DFT results

| crystal | space group | system | functional | remark | atomic volume [Å3/atom] | measured |
|---|---|---|---|---|---|---|
| BaZn2 | Imma | - | r²SCAN | - | 25.8 | - |
| Ag2MnAlSe4 | I-4 | - | r2SCAN+rVV10 | - | 24.5 | - |
| Ni1.75Mg0.25GeO4 | Fd-3m | random alloy | r2SCAN+U | - | 10.0 | - |
| SbVO4 | I41/a | - | SCAN | - | 11.9 | - |
| Nb7Ta2 | C2/m | (100) biaxial strain, ε = +2% | PET-MAD-S 1.6 (machine-learned potential) | - | 18.4 | - |
| AgGaAl2 | R-3m | - | r2SCAN+rVV10 | - | 16.4 | - |
| Sn3Mg2O8 | C2/m | - | SevenNet-l3i5 (machine-learned potential) | - | 12.9 | - |
| Au5Pd6Ge | Immm | - | r²SCAN | - | 16.0 | - |
| zinc oxide (ZnO) | I4cm | (110) biaxial strain, ε = -3% | CHGNet 0.3.0 (machine-learned potential) | - | 13.4 | unstrained ZnO (P63mc): volume = 11.90 Å³/atom (293 K, diffraction) |
| ordered AlSb0.5P0.5 | P-4m2 | - | r2SCAN+rVV10 | - | 24.4 | - |
| Co2ZrPa | Amm2 | - | r²SCAN | - | 17.1 | - |
| SnCdAg2S2Se2 | Fmm2 | - | GGA-PBEsol | - | 25.4 | - |
| SnGe5Se5Te | P3m1 | - | GGA-PBEsol | - | 23.3 | - |
| Ra2YBiO6 | C2/m | - | r²SCAN | doubtful | 16.4 | - |
| Ni2BiSbO8 | Imm2 | - | SevenNet-0 (machine-learned potential) | - | 11.8 | - |
| Ca3GeO | Imma | uniaxial strain ε = +2% along [100] | r²SCAN | - | 21.1 | unstrained Ca3GeO (Pm-3m): volume = 21.14 Å³/atom (diffraction) |
| Li4TeO5 | P-1 | - | r2SCANh | - | 9.0 | volume = 9.12 Å³/atom (diffraction) |
| InAl4N5 | Cmc21 | - | HSE | - | 11.3 | - |
| ordered TaZr0.5Ti0.5N2 | Cmmm | - | PET-MAD-S 1.6 (machine-learned potential) | - | 10.7 | - |
| Mg4Ge3Se5Te2 | R3m | (0001) biaxial strain, ε = -2% | HSE | - | 22.1 | - |
| niobium monoboride (NbB) | I41/amd | external pressure of 10 GPa | r²SCAN | - | 11.0 | NbB (Cmcm) at ambient pressure: volume = 11.39 Å³/atom (diffraction) |
| ScTiP | Pnma | - | r²SCAN | - | 16.7 | - |
| Ni2In-type calcium hydride | P63/mmc | initial structure: P63/mmc | DFT-LDA | - | 10.2 | CaH2 (Pnma): volume = 12.23 Å³/atom (293 K, diffraction) |
| Bi4Cu3Sc3 | I-43d | - | r²SCAN | - | 21.6 | - |
| SnSi4O9 | C2 | - | r²SCAN | - | 11.2 | - |
| YZrMo4 | F-43m | - | r²SCAN | - | 18.9 | - |
| nickel niobate (NiNb2O6) | Cmmm | - | SevenNet-0 (machine-learned potential) | not the ground state | 11.9 | NiNb2O6 (Pbcn): volume = 11.16 Å³/atom (diffraction) |
| lead metaniobate (PbNb2O6) | C2/m | - | r²SCAN | - | 14.9 | PbNb2O6 (R3m): volume = 13.62 Å³/atom (diffraction) |
| ZnNiLa | Pnma | - | r²SCAN | - | 19.4 | - |
| Cs2Te3 | Cmc21 | - | MACE-MPA-0 (machine-learned potential) | - | 49.6 | - |
| CrCoPt6 | P4mm | - | PET-OMat-S (machine-learned potential) | - | 14.7 | - |
| GaAuLaBa | F-43m | - | DFT-LDA | - | 27.1 | - |